First-principles data

Pt3Bi4Te2 in P31m by optB86b-vdW -> density 11.65 g/cm³, energy above competing phases 17 meV/atom, states at Fermi level 0.42 per eV per atom
BaMgIn3 in I-4m2 by r²SCAN -> volume 29.5 Å³ per atom
WC-type NbN, -2% uniaxial strain along [11-20] by LDA -> density of states within about 0.2 eV of the Fermi level 0.116 states/eV per atom, Drude plasma energy (mean over directions) 1.890 eV, resistivity times mean free path, ρλ (mean over directions) 51.70 10⁻¹⁶ Ω m², energy relative to the unstrained cell 7.522 meV/atom, uniaxial stress, positive in tension -11.35 GPa; vs observed: NbN (Fm-3m): plasma energy = 7.17 eV (film, 295 K, Drude-Lorentz fit to published optical spectra)
Sn2(SO4)F2 in C2/c by r²SCAN+rVV10 -> volume 14.9 Å³ per atom
δ-MoN in P63mc by r²SCAN+rVV10 -> density 9.15 g/cm³, energy above competing phases 22 meV/atom, cohesive energy 5.99 eV/atom, states at Fermi level 0.33 per eV per atom; vs observed: MoN (hexagonal): density = 9.2 g/cm³ (298 K)
cubic BaFeO3 in Pm-3m, double counting: following, kelvin: 600 by PBEsol+DMFT at 600 K -> magnetic ions' share of the states at the poorer edge of the gap by DMFT, taken as 0 if there is no gap or a wide band sets it 0.0 %
AlGaP2 in R3m by LDA (remark: doubtful: it includes the strain energy of another functional's geometry) -> formation energy -0.50 eV per atom
WNb in Pm-3m by r²SCAN (remark: without LO-TO splitting) -> highest zone-center phonon 233 cm⁻¹
elpasolite-type K2NaGaF6 in Fm-3m by GGA-PBEsol -> volume 14.1 Å³ per atom
CoAs2O6 in P-31m by r²SCAN+U -> density 5.66 g/cm³, energy above competing phases -63 meV/atom
fcc Ir, +3.6% uniaxial strain along [001] by GGA-PBEsol -> density of states within about 0.2 eV of the Fermi level 0.934 states/eV per atom, mean Fermi velocity 7.792 10⁵ m/s, Drude plasma energy (mean over directions) 10.53 eV, Drude plasma energy (in the basal plane) 10.44 eV, Drude plasma energy (along c) 10.70 eV, resistivity times mean free path, ρλ (mean over directions) 3.721 10⁻¹⁶ Ω m²; vs observed: Ir (Fm-3m): product of resistivity and mean free path = 3.8 10⁻¹⁶ Ω m² (film, 295 K, by Fuchs' model, Fuchs-Sondheimer fit of resistivity against thickness)
HfTa5C3O in R-3m by r²SCAN+rVV10 -> density 13.93 g/cm³, energy above competing phases 84 meV/atom, cohesive energy 8.58 eV/atom, states at Fermi level 0.18 per eV per atom
NaAu4InGa3 in C2 by r²SCAN -> magnetic moment 0.00 μB per atom
arsenolamprite (As) by PBE+D3(BJ) -> calculated band gap 0.00 eV; vs observed: band gap = 0.29 eV (quoted from a scanning tunnelling study)
Ti5Be2B4 in Cmmm by r²SCAN -> density 4.18 g/cm³, cohesive energy 5.68 eV/atom, states at Fermi level 0.448 per eV per atom
ilmenite-type MgSnO3 in R-3 by r²SCAN -> density-of-states mass of the electrons 0.32 mₑ, electron mass in the lightest direction 0.32 mₑ, electron mass in the heaviest direction 0.34 mₑ, electrons' distance to the next band at their edge 3.30 eV, density-of-states mass of the holes 8.98 mₑ, hole mass in the lightest direction 2.45 mₑ